According to r2SCAN+rVV10, SbSBr in Pnma, #62 has a hole mass in the heaviest direction of 1.56 mₑ, a holes' distance to the next band at their edge of 0.35 eV, an electrons' least distance to the next band, among the states near their edge of 0.00 eV, a holes' least distance to the next band, among the states near their edge of 0.19 eV and a mean mass of the heavier carrier of 1.05 mₑ.
At the DFT-PBEsol level, B20 RuSi shows a bulk modulus of 230 GPa.
At the r2SCAN+rVV10 level, AuMo₂S₄Cl in Pmm2, #25 shows a density of 5.62 g/cm³, an energy above competing phases of 51 meV/atom and a cohesive energy of 4.47 eV/atom.
At the DFT-PBE level, Cu₂TiTe₂ in P-3m1, #164 shows a formation energy of -0.07 eV per atom.
According to DFT-r2SCAN, Na₂Sn₂O₃ in Pmn2₁, #31 has a mean electron effective mass of 0.61 electron masses.
At the DFT-r2SCAN level, NaZnF₃ in R3c, #161 shows a static dielectric constant of 7.2.
According to DFT-PBEsol, half-Heusler TiNiGe has a mean electron effective mass of 0.88 electron masses.
According to GW (G₀W₀@PBE), Au₂S in Pn-3m, #224 ((001)-plane biaxial strain: -1%) has a calculated smallest direct gap of 2.449 eV.
At the HSEsol level, SnGe2Se6 in Fdd2 shows a net magnetic moment of 0.00 μB per atom.
At the PBE0@PBE level, SbTaO₄ in Pmn2₁, #31 shows a calculated smallest direct gap of 4.015 eV. In the lab, SbTaO4 (Pna21) shows a band gap of 3.7 eV (powder, diffuse reflectance).
According to r2SCAN+rVV10, Mn₃CrWN₅ in P2₁, #4 has a density of 6.42 g/cm³, an energy above competing phases of 143 meV/atom, a cohesive energy of 5.24 eV/atom and a states at Fermi level of 0.22 per eV per atom.
At the r2SCAN+rVV10 level, RbGeBr₃ in R3m, #160 shows a density of 3.93 g/cm³, an energy above competing phases of 20 meV/atom and a cohesive energy of 3.04 eV/atom.
According to DFT-r2SCAN, Sc2Pd2In in Immm has a density of 7.17 g/cm³, an energy above competing phases of 75 meV/atom, a cohesive energy of 4.52 eV/atom and a states at Fermi level of 0.58 per eV per atom.
According to DFT-r2SCAN, CrWN₂ in Amm2, #38 has a volume of 10.2 Å³ per atom.
According to PBE+U, NaTlCr₄O₈ in Pmmn, #59 has a formation energy of -2.06 eV per atom.
According to VASP (PBEsol), 10^17.7 cm⁻³ Ca-doped Cu₂O from growth at 625 °C and anion share 1 has a log10 of the holes per cm³ of 20.31.
At the r2SCAN+D4 level, YBiO3 in P4/nmm shows a volume of 15.6 Å³ per atom.
According to r2SCAN+rVV10, VO(OH)₂ in Amm2, #38 has a density of 3.37 g/cm³, an energy above competing phases of 7 meV/atom and a cohesive energy of 4.89 eV/atom. As measured, VO(OH)2 (duttonite, C2/c) has a density of 3.24 g/cm³ (calculated from X-ray cell).
According to DFT (LDA), AgI-IV has a calculated band gap of 1.00 eV. When AgI (cubic) is measured, the band gap is 2.8 eV.
According to r2SCAN+U, Be₂FeF₇ in Cmmm, #65 has a net magnetic moment of 0.00 μB per atom.
At the DFT-r2SCAN level, reidite (ZrSiO4) in I41/a shows a formation energy of -3.35 eV per atom. In the lab, ZrSiO4 (phase not stated) shows a formation enthalpy of -2033.4 kJ/mol, or -3.5125 eV/atom (298 K).
At the DFT-r2SCAN level, EuIrSi in I4₁md, #109 shows a largest atomic moment of 6.66 μB, a magnetisation of 0.00 T, a size of the spin polarisation at Fermi level of 0.0 % and a lead of parallel spins over the best other order of -12 meV per magnetic atom.
At the DFT-r2SCAN level, VClF₂ in P4₂/mnm, #136 shows a formation energy of -2.69 eV per atom.
At the HSE06@PBE level, rock-salt SrO in Fm-3m, #225 shows a calculated band gap of 5.02 eV. Experiment gives it a band gap of 5.8 eV.